Calculated properties

rhombohedral GaCo₃Mg₂ (space group R3̄m, No. 166), ε_biax = +1% in the (0001) plane / DFT (PBEsol) / volume 13.7 Å³/atom
YPuTe2 (space group R-3m) / r²SCAN+rVV10 / volume 30.1 Å³/atom
monoclinic BiSmNa₂S₄ (space group P2/m, No. 10) / DFT (r2SCAN) / volume 23.8 Å³/atom
orthorhombic GaCu₅La₂ (space group Cmcm, No. 63) / DFT (r2SCAN) / volume 18.7 Å³/atom
trigonal Ag₂NaCs₃H₆ (space group P3̄m1, No. 164) / DFT (r2SCAN) / volume 23.7 Å³/atom
orthorhombic IrNiCsF₆ (space group Imma, No. 74) / r²SCAN+U / volume 15.6 Å³/atom
orthorhombic BiIn₃Pd₂ (space group Fmm2, No. 42) / BEEF-vdW / volume 22.7 Å³/atom
monoclinic ordered PuBr₀.₅Cl₁.₅ (space group C2/m, No. 12) / r²SCAN+rVV10 / volume 29.5 Å³/atom
Tl2BaO4 (space group Fd-3m) / DFT (r2SCAN) / volume 17.6 Å³/atom
HgZnSe2 (space group Pna21) / r²SCAN+rVV10 / volume 25.4 Å³/atom
Ca2PdGa5 (space group Cmcm) / DFT (r2SCAN) / volume 20.1 Å³/atom
orthorhombic Fe₂La₂S₅ (space group Cmc2₁, No. 36) / DFT (r2SCAN) / volume 20.7 Å³/atom; vs observed: volume 20.85 Å³/atom (diffraction)
C17H16O3 (space group P-1) / r²SCAN+rVV10 / volume 9.1 Å³/atom
triclinic CaFeVP₄O₁₄ (space group P1, No. 1) / r²SCAN+U / volume 12.5 Å³/atom
hexagonal InYS₂ (space group P6₃/mmc, No. 194) / DFT (r2SCAN) / volume 25.7 Å³/atom
tetragonal Ni₄Ca₂AsP₃ (space group P4̄m2, No. 115) / DFT (r2SCAN) / volume 14.8 Å³/atom
monoclinic SnRbBr₂F (space group P2₁/m, No. 11) / r²SCAN+rVV10 / volume 28.2 Å³/atom
Au2CdGeS4 (space group Pmn21) / PET-OMat-S (machine-learned potential) / volume 25.1 Å³/atom
trigonal ZnCd₂Te₃ (space group P3m1, No. 156), ε_biax = +0.5% in the (0001) plane / AM05 / volume 32.8 Å³/atom
rhombohedral Ga₂In₂BN₅ (space group R3m, No. 160) / PET-OMAD-S (machine-learned potential) / volume 11.9 Å³/atom
tetragonal BiSrLi (space group P4/nmm, No. 129) / DFT (PBEsol) / volume 28.5 Å³/atom
tetragonal InRu₂Y₃ (space group P4/mmm, No. 123) / HSE12s+SOC / volume 21.8 Å³/atom
rhombohedral AlGeTe (space group R3̄m, No. 166) / optB86b-vdW / volume 28.4 Å³/atom
orthorhombic Cu₂Yb₂O₅ (space group Pna2₁, No. 33) / DFT (r2SCAN) / volume 12.6 Å³/atom; vs observed: volume 12.65 Å³/atom (diffraction)
trigonal TiHf₂SSe₅ (space group P3m1, No. 156), ε_biax = +1.5% in the (0001) plane / HSE06+D3 / volume 24.6 Å³/atom
rock-salt strontium oxide (space group Fm3̄m, No. 225) / r²SCAN+D3(BJ) / volume 17.1 Å³/atom; vs observed: volume 14.99 Å³/atom (diffraction)
monoclinic Pb₆STe₅ (space group C2/m, No. 12), ε_biax = +1% in the (010) plane / GFN1-xTB (tight binding) / volume 29.0 Å³/atom
Mg2CrO4 (space group C2/c) / r²SCAN+U / volume 10.3 Å³/atom
monoclinic C₂H₆Te₂ (space group C2/c, No. 15) / r²SCAN+rVV10 / volume 13.8 Å³/atom
KCuHg2Br6 (space group P1) / r²SCAN+rVV10 / volume 31.8 Å³/atom
hexagonal Be₂ZnBaO₄ (space group P6̄2c, No. 190) / DFT (r2SCAN) / volume 12.1 Å³/atom
monoclinic Al₂SSe₂ (space group Cc, No. 9) / PET-MAD-S 1.6 (machine-learned potential) / volume 24.3 Å³/atom